Computed values

1. Sc8CoAg2 (space group C2/m): r²SCAN net magnetization 0.08 μB per atom
2. CuTh2(PO4)3 (space group C2/c): r²SCAN energy above the convex hull 0.0 meV atom⁻¹, crystal binding energy relative to isolated atoms 6.25 eV atom⁻¹, crystal density 5.40 g/cm3, heat of formation with spin-orbit effects included -2.919 eV atom⁻¹
3. CsAsSe3 (space group P21): r2SCAN+rVV10 shifted to the HSE06 gap refractive index for 589 nm light polarised parallel to the b-axis 2.67, refractive index at 589 nm at 29° to the c axis 2.91, 589 nm refractive index along an indicatrix axis inclined at 39° to a 3.46
4. trirutile Ta2ZnO6, (100) biaxial strain, ε = +1%: MACE-MPA-0 (machine-learned potential) V/N 12.0 Å³ per atom; vs measured: unstrained Ta2ZnO6 (Pbcn): volume 11.32 Å³/atom (diffraction)
5. SnAgEr (space group No. 186): r2SCAN with spin–orbit coupling (remark: The undoped crystal's own electrons and holes change the coefficient by 10 μV/K or more up to 10²⁰ per cm³ at 300 K, up to 10²⁰ at 600 K and up to 10²¹ at 900 K, and the second set's often at heavier doping and lower temperature too. Those values, of which some even have their sign reversed, hang on the overlap, and on giving electrons and holes the same relaxation time. r2SCAN can close a real gap. In the DFT code and without spin-orbit coupling, HSE06 gives these bands no gap) Seebeck tensor component Saa at 300 K without doping -13 μV/K, Seebeck tensor component Saa at 600 K without doping -25 μV/K, Seebeck tensor component Saa at 900 K without doping -31 μV/K, thermoelectric power of the undoped crystal parallel to the c axis at 300 K -15 μV/K, thermoelectric power of the undoped crystal parallel to the c axis at 600 K -27 μV/K, thermoelectric power of the undoped crystal parallel to the c axis at 900 K -31 μV/K
6. Cu3PO4 (space group No. 215): r²SCAN Vzz at the Cu nucleus 7.48 ×10²¹ V/m², Cu quadrupolar asymmetry parameter ηQ 0.00, abs(CQ) for Cu 39.8 MHz, highest-frequency Cu NQR line 19.9 MHz, Vzz at the P nucleus 0.00 ×10²¹ V/m², Vzz at the O nucleus 8.70 ×10²¹ V/m²
7. Ti4InN2S (space group No. 187): r²SCAN Vzz at the In nucleus -23.9 ×10²¹ V/m², In quadrupolar asymmetry parameter ηQ 0.00, abs(CQ) for In 446 MHz, highest-frequency In NQR line 74.4 MHz, Vzz at the N nucleus 0.05 ×10²¹ V/m², N quadrupolar asymmetry parameter ηQ 0.00
8. BeMgF4 (space group No. 141): r2SCAN+U, scaled to measurement Mn²⁺ emission energy (r2SCAN+U) 2.37 eV
9. Hf2Zr3 (space group C2/c): r²SCAN unscreened Drude plasma frequency ħω_p 3.57 eV, smallest eigenvalue of the unscreened plasma frequency tensor 3.42 eV, Q_LSP (−ε′/ε″) at 633 nm 0.06, opaque-surface solar absorptance α_sol 39 %, daylight transmission at 10 nm thickness 16 %
10. Sc3Sb2Se (space group No. 12), (131) surface: r2SCAN+rVV10 work function Φ 3.74 eV
11. IrNb2Ta (space group No. 131), (001) surface, outermost layer Ta, subsurface Nb2Ir: r²SCAN work function Φ 3.89 eV
12. SrO2 (space group No. 71), (001) surface, film thickness 9.7 Å: HISS CBM depth below vacuum 0.64 eV
13. Zn2EuSi2 (space group No. 139): r²SCAN unscreened Drude plasma frequency ħω_p 3.64 eV, smallest eigenvalue of the unscreened plasma frequency tensor 3.11 eV, position of the lowest plasmon resonance 14.72 eV, opaque-surface solar absorptance α_sol 48 %, daylight transmission at 10 nm thickness 20 %, width of the hyperbolic frequency range 0.00 eV
14. ZrCuIn2 (space group P4/mmm): HSE06 frequency of the lowest Γ-point optical mode (negative values denote imaginary frequencies) 81.22 1/cm
15. Y5Ru2Te2 (space group Cmce): r2SCAN+rVV10 average Bader volume of Y 17.1 Å^3, average Bader volume of Ru 32.4 Å^3, average Bader volume of Te 41.2 Å^3
16. SrAsF5 (space group No. 57): r²SCAN average on-site force constant of Sr 107 N/m, average on-site force constant of As 321 N/m, average on-site force constant of F 104 N/m
17. GaCoMo (space group No. 107): r²SCAN net magnetization 0.00 μB per atom
18. SiTeS (space group P3221): Meep, on r2SCAN with the gap of HSE06 wire-grid polarizer extinction ratio at 193 nm 36.9 dB, WGP transmittance at 193 nm 28 %
19. Np2ZnRb2S6 (space group No. 12): r2SCAN+rVV10 energy above the convex hull 88 meV atom⁻¹, crystal binding energy relative to isolated atoms 4.42 eV atom⁻¹, crystal density 4.77 g/cm3, heat of formation with spin-orbit effects included -1.540 eV atom⁻¹
20. ordered Ba1.5Sr1.5Pd2 (space group No. 38): r²SCAN absorption cross section per unit volume of a small sphere in water from 400 to 700 nm 23 μm²/μm³, absorption cross section per unit volume of a small sphere in water from 700 to 1350 nm 7.4 μm²/μm³
21. Al4Sc2Sr6O15 (space group No. 5): r²SCAN electron Fröhlich parameter αe 2.75, conduction-band polaron binding energy 163 meV, conduction-band polaron mass 0.95 m0, effective LO phonon energy ħω_LO 57 meV
22. ordered CdSnAs0.5P1.5 (space group No. 5): GW (G0W0@r2SCAN) calculated energy gap 0.93 eV
23. Cu2TeSe (space group R3m): r²SCAN enthalpy of formation -0.12 eV atom⁻¹
24. In2Pd2Au (space group No. 107), using the AuCu2In2 cell parameters: r²SCAN calculated energy gap 0.00 eV